Rh3Pt (Pm-3m) | PET-OMAD-S (machine-learned potential) | volume: 13.8 Å³/atom
SrTi(BO3)2 (R-3) | r2SCANh | computed smallest direct gap: 4.61 eV | ρ: 3.76 g/cm3 | energy relative to the most stable decomposition products: 10 meV per atom
Mg2GaTe2I3 (P3m1) | r2SCAN+rVV10 | volume: 32.8 Å³/atom
Ti6PdSb (Pm-3) | r²SCAN | volume: 16.8 Å³/atom
Ca2CrSbO6 (P-31c) | r2SCAN+U | largest local moment: 2.51 μB | net magnetization: 0.00 T | energy of the lowest non-ferromagnetic order relative to the ferromagnetic state: -1 meV per magnetic atom; vs measured: Ca2CrSbO6 (P21/c): ordered moment = 2.6 μB (for Cr, low-temperature neutron powder diffraction), saturation moment per atom = 0.236 μB (powder, 5 K, magnetometry)
PbGeS2 (P-1), (001) surface | r2SCAN+rVV10 | surface energy per unit area: 0.27 J/m2
MgNiF6 (R-3) | HSE06 | computed smallest direct gap: 4.17 eV
ScInN2 (P-4m2) | PBE | average electron effective mass: 0.26 m₀
Tl2Hg3S4 (C2) | HSE06 | computed smallest direct gap: 2.38 eV
TaP (P-6m2) | r²SCAN (remark: doubtful) | intrinsic resistivity at 300 K: 20.3 μΩ cm; vs measured: TaP (I41md): resistivity = 77.98 μΩ cm (single crystal, in the basal plane, 300 K, dc transport in a PPMS)
Cu2InAlO4 (C2/m), under biaxial strain of +0.5% in the (001) plane | PBEsol (remark: doubtful) | hole effective mass (harmonic mean over directions): 2.982 m₀
TiInN2 (P4/mmm), 1:1 superlattice | r²SCAN | formation energy from the elements: -0.62 eV atom⁻¹
AcRu2In2B (P3) | r²SCAN | volume: 21.9 Å³/atom
LiMgGa (P3m1) | PBEsol | net magnetic moment μ: 0.00 μB/atom
BaAlSi (P-6m2), constrained to the BaAlGe lattice | PET-OMAD-S (machine-learned potential) | GH: 33.64 GPa | polycrystalline Young's modulus (Hill): 79.76 GPa | elastic tensor component C11: 100.9 GPa | elastic tensor component C12: 26.88 GPa | elastic tensor component C13: 18.45 GPa | elastic tensor component C33: 63.08 GPa
BN (F-43m), -2% biaxial strain in the (111) plane | LDA | average electron effective mass: 0.38 m₀